Calculated properties

With DFT (r2SCAN), we obtain for trigonal ZnS (#156) a thermal expansion at 300 K (a) of 7.6 ppm/K, a thermal expansion at 300 K (b) of 7.6 ppm/K and a thermal expansion at 300 K (c) of 7.0 ppm/K. In experiments on ZnS (P63mc), the linear thermal expansion coefficient is 6.54 10⁻⁶/K (in the basal plane, 300 K, handbook value). In experiments on ZnS (α (hexagonal), P63mc), the linear thermal expansion coefficient is 4.59 10⁻⁶/K (single crystal, along c). With DFT (r2SCAN), we obtain for Ca3BN3 (P4/mmm) a thermal expansion at 300 K (a) of 13.8 ppm/K, a thermal expansion at 300 K (b) of 13.8 ppm/K and a thermal expansion at 300 K (c) of 8.6 ppm/K.